r²SCAN predicts that Bi6TiO8(PO4)2 (C2) has a volume of 13.8 Å³ per atom.
r2SCAN+U predicts that a randomly mixed alloy of Y₀.₂₅Ca₀.₇₅TiO₃ (Pnma, #62) has a volume of 11.3 Å³ per atom.
r²SCAN predicts that FeN (iron mononitride) (Pmmn, #59) has a volume of 11.7 Å³ per atom. When FeN (F-43m) is measured, the volume is 9.99 Å³/atom (diffraction).
r²SCAN predicts that ErBiW₂O₉ (Pnma, #62) has a volume of 13.6 Å³ per atom. As measured, it has a volume of 13.79 Å³/atom (293 K, diffraction).
r²SCAN predicts that Cr₂Co₄P₃ (Pm, #6) has a volume of 11.2 Å³ per atom.
r2SCAN+rVV10 gives Rb₄HgBr₇ (C2/m, #12) a volume of 38.2 Å³ per atom.
vdW-DF3-opt2 predicts that yellow-phase cesium lead iodide has a volume of 44.0 Å³ per atom. Experimentally, it has a volume of 44.51 Å³/atom (295 K, diffraction).
r²SCAN predicts that ordered Na₂AlTa₀.₆₂₅Nb₀.₃₇₅O₅ (P1, #1) has a volume of 12.0 Å³ per atom.